Formula  Space group  System  Method  Remark  Result  lab value
AlSeBr  P21/c  -  r2SCAN+rVV10  -  formation energy from the elements -1.12 eV atom⁻¹  -
hexagonal In2ZnS4  P3m1  -  r2SCAN with independent particles and r2SCAN's gap  -  IPA optical dielectric constant 7.20; spread in the absorption edge across light polarizations 0.73 eV  In2ZnS4 (phase not stated): electronic permittivity 6 (in the basal plane, 300 K, uniaxial (non-spinel) modification, infrared)
SnPtY  F-43m  -  r2SCAN  -  magnetic moment 0.00 μB per atom  -
FeWP  P-62m  -  PBE  -  magnetic moment 0.12 μB per atom  -
Cs2SrCdBr6  P21/c  -  HSE06  -  theoretical E_gap 4.55 eV  -
TcCs2Br5  P4/mmm  -  r2SCAN+rVV10  -  mean atomic volume 38.1 Å³/atom  -
GeSe2O6  Pa-3  -  r2SCAN  -  magnetic moment 0.00 μB per atom  -
PtMgO3  R-3  -  vdW-DF-cx  -  theoretical minimum direct band gap 2.18 eV  -
Rh3Ru  Pm-3m  -  optB86b-vdW  -  mean atomic volume 13.7 Å³/atom  -
HfSiC2  P3m1  -  PBEsol on HSE06 bands + spin-orbit coupling  -  in-plane (ab) hole mobility at 300 K 34.40 cm²/(V s); hole mobility along the c axis at 300 K 17.81 cm²/(V s); average hole mobility in the strained plane at 300 K 34.40 cm²/(V s); 300 K hole mobility in the direction normal to the strained plane 17.81 cm²/(V s)  -
TlKSe  P213  -  r2SCAN  -  magnetic moment 0.00 μB per atom  -
RuYB2  Pnma  -  r2SCAN  -  current spin polarization (I_maj − I_min)/(I_maj + I_min) 0.0 %; min. plasma freq. over all directions 2.02 eV; max. eigenvalue of the ωp tensor 2.18 eV; ρλ 22.5 10⁻¹⁶ Ω m²; ρλ along the best axis 20.2 10⁻¹⁶ Ω m²; ρ × λ (worst-case axis) 25.2 10⁻¹⁶ Ω m²  -
BeTe  F-43m  (110) plane strained biaxially by +3.6%  HSEsol  -  theoretical E_gap 2.37 eV  unstrained BeTe (F-43m): band gap 2.8 eV (indirect)
GaB2F7  P1  -  r2SCAN+D4  -  formation energy from the elements -2.77 eV atom⁻¹  -
Os2ReO6  P42/mnm  -  r2SCAN  -  crystallographic density Dx 11.27 g cm⁻³; E_compound − E_competing phases 116 meV/atom; energy of cohesion 5.73 eV atom⁻¹; D(EF) 0.24 per eV per atom  -
NaAgBr2  P4/mmm  -  r2SCAN+rVV10  -  formation energy from the elements -1.11 eV atom⁻¹  -
B2 AuZn  Pm-3m  at 5 GPa  PBE  -  mean atomic volume 15.5 Å³/atom  AuZn (Pm-3m) at ambient pressure: volume 15.58 Å³/atom (diffraction)
Fe2CuNa3O6  C2/m  -  r2SCAN+U  -  crystallographic density Dx 4.52 g cm⁻³; E_compound − E_competing phases 18 meV/atom  -
PdLa2As2  P63/mmc  -  r2SCAN  -  magnetic moment 0.00 μB per atom  -
B6P  R-3m  (0001) plane strained biaxially by +1.2%  PBEsol  without LO-TO splitting  highest optical phonon frequency at Γ 1041 1/cm  -
SrSi2  Pnma  -  PBEsol  -  mh* (harmonic average over directions) 0.303 m_0  SrSi2 (P4132): hole mass 0.171 m_e (single crystal, Shubnikov-de Haas)
CoIr2Ge  I4/mcm  -  r2SCAN  -  mean atomic volume 13.7 Å³/atom  -
Cu: the Cu(111) surface with 1 O and 1 Si added, structure 3d9686  -  -  Ours   (PBEsol)  -  energy relative to the starting structure -0.02 eV  -
TlHBr2  I4/mcm  -  r2SCAN+rVV10  -  crystallographic density Dx 5.65 g cm⁻³; E_compound − E_competing phases -8 meV/atom; energy of cohesion 2.53 eV atom⁻¹  -
Li5NCl2  R-3m  -  r2SCAN  -  low-frequency dielectric constant 9.9  -
BeBaSi2Te6  P1  -  HSE06  -  theoretical E_gap 1.70 eV  -
Al3W  C2/m  -  r2SCAN  -  formation energy from the elements -0.20 eV atom⁻¹  -
Ni3Mg2GeO8  R3m  -  r2SCAN  -  formation energy from the elements -1.76 eV atom⁻¹  -
NbTmBa2O6  I4/m  -  PBE  -  crystallographic density Dx 6.97 g cm⁻³; E_compound − E_competing phases -47 meV/atom  -
NbB  Cmcm  cell parameters taken from WB  PBEsol  -  dimensionless electron–phonon coupling λel-ph 0.202; electronic MFP λe (T = 300 K) 22.60 nm  -
MoTl2NaF6  Fm-3m  -  PBE  -  crystallographic density Dx 6.30 g cm⁻³; E_compound − E_competing phases -17 meV/atom; energy of cohesion 4.05 eV atom⁻¹  density 6.45 g/cm³ (elpasolite, powder)
Sn2GeSe6  C2/m  sheet, 1 layer  PET-OMat-S+D3(BJ) (machine-learned potential)  -  cleavage energy 0.37 J m-2  -